Simulation summary

Within r2SCAN+rVV10, V2SeS3 (C2/m) is found to have a formation energy relative to the convex hull of 61 meV per atom, a cohesive energy of 4.62 eV/atom, a DOS at the Fermi level of 0.19 per eV per atom, a γ_bare of 2.70 mJ/(mol K²) and a mass density of 4.06 g/cm^3.
Li3Ba2TaN4 (C2/c, #15) was studied in r2SCAN, where its phonon entropy at 50 K equals 27 J/(mol K), its phonon entropy at 100 K equals 77 J/(mol K), its phonon entropy at 200 K equals 167 J/(mol K), its phonon entropy at 298 K equals 240 J/(mol K), its phonon entropy at 600 K equals 392 J/(mol K) and its phonon entropy at 1000 K equals 514 J/(mol K).
Mg4Pt3Au (P4/mmm) was studied in r2SCAN, where its formation energy relative to the convex hull equals 7 meV per atom, its cohesive energy equals 4.24 eV/atom, its DOS at the Fermi level equals 0.22 per eV per atom, its γ_bare equals 4.24 mJ/(mol K²), its mass density equals 11.45 g/cm^3 and its formation energy E_f calculated with spin–orbit coupling (SOC) equals -0.802 eV/atom.
Ag2NiGeS4 (P1, #1) was studied in r2SCAN, where its constant-volume heat capacity at 50 K equals 64.8 J/(mol K), its constant-volume heat capacity at 100 K equals 114.4 J/(mol K), its constant-volume heat capacity at 200 K equals 164.8 J/(mol K), its constant-volume heat capacity at 298 K equals 182.4 J/(mol K), its constant-volume heat capacity at 600 K equals 195.2 J/(mol K) and its constant-volume heat capacity at 1000 K equals 197.6 J/(mol K).
Within r2SCAN+rVV10, Ag2Br3Cl6 (C2/c, #15) is found to have a formation energy relative to the convex hull of 31 meV per atom, a cohesive energy of 2.03 eV/atom, a DOS at the Fermi level of 0.49 per eV per atom, a γ_bare of 12.8 mJ/(mol K²) and a mass density of 3.80 g/cm^3.
Within PBEsol, CuGaSe2 (P42/m, #84) is found to have a frequency of the lowest Γ-point optical mode (negative values denote imaginary frequencies) of 41.50 1/cm, a mean linear thermal expansivity at 300 K of -12.99 ppm/°C, a linear thermal expansion coefficient perpendicular to the c axis at 300 K of -13.39 ppm/°C, a linear thermal expansion coefficient parallel to the c axis at 300 K of -12.18 ppm/°C, a Grüneisen constant γ at 300 K of -0.252 and a heat capacity Cp at 300 K of 94.84 J/(mol K). Measurements on CuGaSe2 (I-42d) find a linear thermal expansion coefficient of 5.2 10⁻⁶/K (along c, 295 K) and a linear thermal expansion coefficient of 13.1 10⁻⁶/K (in the basal plane, 295 K).
Within r2SCAN, ErIrGe2 (Immm, #71) (remark: 4f levels left out) is found to have a formation energy relative to the convex hull of 0.0 meV per atom, a DOS at the Fermi level of 0.29 per eV per atom, a γ_bare of 2.68 mJ/(mol K²), a mass density of 11.26 g/cm^3 and a formation energy E_f calculated with spin–orbit coupling (SOC) of -0.859 eV/atom.
Within r2SCAN, Y5Co2Au2 (P-1, #2) is found to have a formation energy relative to the convex hull of 94 meV per atom, a cohesive energy of 4.52 eV/atom, a DOS at the Fermi level of 0.80 per eV per atom, a γ_bare of 17.01 mJ/(mol K²), a mass density of 7.62 g/cm^3 and a formation energy E_f calculated with spin–orbit coupling (SOC) of -0.441 eV/atom.
Within r2SCAN+rVV10, K2BiScTe4 (P2/m, #10) is found to have a constant-volume heat capacity at 50 K of 104.8 J/(mol K), a constant-volume heat capacity at 100 K of 164.0 J/(mol K), a constant-volume heat capacity at 200 K of 189.6 J/(mol K), a constant-volume heat capacity at 298 K of 194.4 J/(mol K), a constant-volume heat capacity at 600 K of 198.4 J/(mol K) and a constant-volume heat capacity at 1000 K of 199.2 J/(mol K).
SrLaAgSi3 (Fmmm) was studied in r2SCAN, where its formation energy relative to the convex hull equals 1 meV per atom, its cohesive energy equals 4.40 eV/atom, its DOS at the Fermi level equals 0.46 per eV per atom, its γ_bare equals 6.54 mJ/(mol K²) and its mass density equals 5.01 g/cm^3.
CaIn2As2 (R-3m, #166) was studied in r2SCAN+rVV10, where its phonon entropy at 50 K equals 26.0 J/(mol K), its phonon entropy at 100 K equals 73.0 J/(mol K), its phonon entropy at 200 K equals 144.5 J/(mol K), its phonon entropy at 298 K equals 191.0 J/(mol K), its phonon entropy at 600 K equals 276.5 J/(mol K) and its phonon entropy at 1000 K equals 339.5 J/(mol K).
Within PBEsol+DMFT at 600 K with J = 0.2 eV and a fixed double counting, paramagnetic, CrTi3S6 (R-3, #148) (j: 0.2, double counting: fixed, bands: pbesol, kelvin: 600) is found to have a band gap of the paramagnetic state from DMFT of 0.0 eV, a mass enhancement m*/m from DFT+DMFT of 2.45, a γ per formula unit (DMFT) of 77.6 mJ/(mol K²), a maximum persistent local moment μ_loc (one Cartesian component, paramagnetic DMFT) of 1.48 μ_B and a largest equal-time local moment ⟨m_z²⟩^(1/2) from dynamical mean-field theory (DMFT) of 2.05 μ_B. Measurements on Cr0.3333TiS2 (alloy) find a Sommerfeld coefficient of 70 mJ/(mol K²).
InGa3P2As2 (P-4m2) was studied in PBEsol, where its frequency of the lowest Γ-point optical mode (negative values denote imaginary frequencies) equals 51.53 1/cm, its mean linear thermal expansivity at 300 K equals 5.432 ppm/°C, its Grüneisen constant γ at 300 K equals 0.702, its heat capacity Cp at 300 K equals 182.80 J/(mol K) and its S at 298.15 K equals 250.72 J/(mol K).
Within r2SCAN, B2 AlRu (Pm-3m) is found to have a mean linear thermal expansivity at 300 K of 7.585 ppm/°C, a Grüneisen constant γ at 300 K of 1.794, a heat capacity Cp at 300 K of 45.78 J/(mol K) and a S at 298.15 K of 50.52 J/(mol K).
HfTiAl2 (P4/mmm, #123) was studied in r2SCAN, where its formation energy relative to the convex hull equals 54 meV per atom, its cohesive energy equals 4.97 eV/atom, its DOS at the Fermi level equals 0.66 per eV per atom, its γ_bare equals 6.24 mJ/(mol K²), its mass density equals 6.68 g/cm^3 and its formation energy E_f calculated with spin–orbit coupling (SOC) equals -0.415 eV/atom.
Within r2SCAN+rVV10, Ta2O5-Al2O3 glass (27 mol% Al2O3, balance Ta2O5) (remark: a learned potential made the glass) is found to have a phonon entropy at 300 K of 2.29 k_B per atom and a zero-point energy (ZPE) of 76.2 meV per atom.
TiIrZn2(110) (F-43m, #216) (6.5 Å slab) was studied in PBEsol+DMFT, where its γ equals 10.064 mJ/(mol K²).
Within r2SCAN, ErCuSn (P63/mmc, #194) (remark: 4f levels left out) is found to have a formation energy relative to the convex hull of 80 meV per atom, a DOS at the Fermi level of 0.28 per eV per atom, a γ_bare of 2.01 mJ/(mol K²), a mass density of 9.17 g/cm^3 and a formation energy E_f calculated with spin–orbit coupling (SOC) of -0.603 eV/atom.
ScCu2In (P63/mmc, #194) was studied in r2SCAN, where its formation energy relative to the convex hull equals 73 meV per atom, its cohesive energy equals 3.85 eV/atom, its DOS at the Fermi level equals 0.35 per eV per atom, its γ_bare equals 3.28 mJ/(mol K²) and its mass density equals 7.17 g/cm^3.
Within PBEsol+DMFT, TiW4 (I4/m, #87) is found to have a γ of 6.960 mJ/(mol K²).
Within r2SCAN, La4NiIr2 (C2/m) is found to have a formation energy relative to the convex hull of 31 meV per atom, a cohesive energy of 5.54 eV/atom, a DOS at the Fermi level of 0.81 per eV per atom, a γ_bare of 13.44 mJ/(mol K²), a mass density of 8.42 g/cm^3 and a formation energy E_f calculated with spin–orbit coupling (SOC) of -0.572 eV/atom.
Within r2SCAN, Cu5AgAu4 (P4/mmm) is found to have a formation energy relative to the convex hull of 35 meV per atom, a cohesive energy of 3.62 eV/atom, a DOS at the Fermi level of 0.28 per eV per atom, a γ_bare of 6.6 mJ/(mol K²), a mass density of 13.89 g/cm^3 and a formation energy E_f calculated with spin–orbit coupling (SOC) of -0.031 eV/atom.
Within r2SCAN, HfTe (P-6m2, #187) is found to have a formation energy relative to the convex hull of 42 meV per atom, a cohesive energy of 5.08 eV/atom, a DOS at the Fermi level of 0.09 per eV per atom, a γ_bare of 0.44 mJ/(mol K²), a mass density of 10.84 g/cm^3 and a formation energy E_f calculated with spin–orbit coupling (SOC) of -0.758 eV/atom.
Within r2SCAN, Ca2Si (P63/mmc) is found to have a formation energy relative to the convex hull of 54 meV per atom, a cohesive energy of 3.43 eV/atom, a DOS at the Fermi level of 0.06 per eV per atom, a γ_bare of 0.45 mJ/(mol K²) and a mass density of 2.31 g/cm^3. As measured, Ca2Si (Pnma) has a density of 2.12 g/cm³ (X-ray).
LaNbN2 (R-3m, #166) was studied in r2SCAN, harmonic, at constant volume, where its harmonic heat capacity CV at 298 K (r2SCAN) equals 82.4 J/(mol K).
BaMg2P2 (P-3m1, #164) was studied in r2SCAN+rVV10, where its phonon entropy at 50 K equals 12.0 J/(mol K), its phonon entropy at 100 K equals 41.5 J/(mol K), its phonon entropy at 200 K equals 100.5 J/(mol K), its phonon entropy at 298 K equals 143.5 J/(mol K), its phonon entropy at 600 K equals 226.5 J/(mol K) and its phonon entropy at 1000 K equals 289.0 J/(mol K).
Within r2SCAN, Mg3IrAl3Si2 (P-62m, #189) is found to have a formation energy relative to the convex hull of 60 meV per atom, a cohesive energy of 3.97 eV/atom, a DOS at the Fermi level of 0.43 per eV per atom, a γ_bare of 9.00 mJ/(mol K²), a mass density of 4.36 g/cm^3 and a formation energy E_f calculated with spin–orbit coupling (SOC) of -0.366 eV/atom.
BaCu2Zn (R3m, #160) was studied in r2SCAN, where its formation energy relative to the convex hull equals 22 meV per atom, its cohesive energy equals 2.93 eV/atom, its DOS at the Fermi level equals 0.61 per eV per atom, its γ_bare equals 5.72 mJ/(mol K²) and its mass density equals 6.11 g/cm^3.
Within r2SCAN, CoSnGe (F-43m, #216) is found to have a formation energy relative to the convex hull of 145 meV per atom, a cohesive energy of 3.88 eV/atom, a DOS at the Fermi level of 0.48 per eV per atom, a γ_bare of 3.39 mJ/(mol K²), a mass density of 8.13 g/cm^3 and a formation energy E_f calculated with spin–orbit coupling (SOC) of 0.076 eV/atom.
Fe4CuZn4 (I4/mmm, #139) was studied in r2SCAN, where its formation energy relative to the convex hull equals 33 meV per atom, its cohesive energy equals 3.18 eV/atom, its DOS at the Fermi level equals 0.43 per eV per atom, its γ_bare equals 9.18 mJ/(mol K²) and its mass density equals 8.07 g/cm^3.
double perovskite Ba2MnWO6 was studied in a learned potential, harmonic, at constant volume, on a structure that the potential relaxed and DFT didn't, where its harmonic vibrational heat capacity at T = 298 K using a machine-learning force field (MLFF) equals 203 J/(mol K).
Pd3Tl2Se2 (R-3m, #166) was studied in PBEsol+DMFT, where its γ equals 8.785 mJ/(mol K²).